Simulation summary

According to r²SCAN+rVV10, YCaNaF6 (P3) has a volume of 12 Å³ per atom. At the DFT-r2SCAN level, CoFe2As3 (Cmc21) shows a calculated band gap of 0.0 eV. According to DFT (LDA), B2 OsZr has a density of states within about 0.2 eV of the Fermi level of 0.247 states/eV per atom. According to r²SCAN with spin-orbit coupling, AuLi2Sb (R3m) has a band gap by r2SCAN with spin-orbit coupling of 0.08 eV and a topological band gap by r2SCAN of 0.08 eV. At the r²SCAN+rVV10 level, K3S2 (Immm) shows a density of 1.81 g/cm³, an energy above competing phases of 65 meV/atom and a cohesive energy of 2.93 eV/atom. At the DFT-PBEsol level, B3As2N (P3m1) shows a density of 4.915 g/cm³, a mean distance to the nearest neighbour of 1.823 Å, a lattice constant a of 3.156 Å, a lattice constant c of 7.688 Å and a mean distance from the N site to its 4 nearest neighbours of 1.806 Å. According to DFT (LDA), TaBiCa2O6 (I4/m) (under an applied pressure of 2 GPa) has a hole mass (harmonic mean over directions) of 0.461 m_e. As measured, CaMnSi (P4/nmm) has an ordered moment of 3.27 μB (powder, for Mn, neutron diffraction). At the DFT-r2SCAN level, CaMnSi (I4/mmm) (remark: the magnetic order is undecided) shows a largest atomic moment of 3.87 μB, a magnetisation of 0.24 T, a size of the spin polarisation at Fermi level of 26 % and a lead of parallel spins over the best other order of -196 meV per magnetic atom. According to DFT-r2SCAN, Rh2LiSi2 (P4/mbm) has a density of 6.68 g/cm³, a cohesive energy of 5.14 eV/atom and a states at Fermi level of 0.21 per eV per atom. At the DFT-PBEsol level, an atomically thin sheet of ZrSSe (strained -1.5% along both in-plane axes) shows a hole mass (harmonic mean over directions) of 0.181 m_e, an energy relative to the unstrained cell of 5.635 meV/atom and a mean in-plane stress, positive in tension of -1.415 N/m. According to r²SCAN+U, PtNiLiO4 (Imma) (remark: the magnetic order is undecided) has a magnetic moment of 0.0 μB per atom. According to an independent-particle absorption spectrum (r²SCAN, shifted to HSE06's gap), K2GeBr6 (Fm-3m) has a photon energy at which absorption reaches 1 per μm of 2.28 eV, an electronic permittivity by independent particles of 3.65, a spread of the onset of absorption between polarisations of 0.00 eV and a calculated height of the onset of absorption above the band gap of 0.65 eV. According to r²SCAN+rVV10, Zn2Lu (Imma) has a density of 9.28 g/cm³, an energy above competing phases of -42 meV/atom, a cohesive energy of 3.07 eV/atom and a states at Fermi level of 0.44 per eV per atom. According to DFT-HSE06, ordered PtSe0.5S0.5 (P-4m2) has a calculated least direct gap of 1.53 eV, a density of 10.36 g/cm³ and an energy above competing phases of 15 meV/atom. According to r²SCAN+rVV10, CdCaSb2 (P4/nmm) has a density of 6.06 g/cm³, an energy above competing phases of 21 meV/atom, a cohesive energy of 2.90 eV/atom and a states at Fermi level of 0.19 per eV per atom. In experiments on HgTe (F-43m), the band gap is 0.0 eV (zincblende, 298 K, zero-gap, direct). According to DFT-HSE06, coloradoite (HgTe) has a calculated band gap of 0.0 eV.